Fluorine's atomic electron affinity is 328 kJ/mol.

What is the atomic electron affinity of lanthanum? It is 54 kJ/mol.

Cadmium has no positive atomic electron affinity: its atomic anion is unbound.

In the gas phase, rubidium has an atomic electron affinity of 47 kJ/mol as a free atom.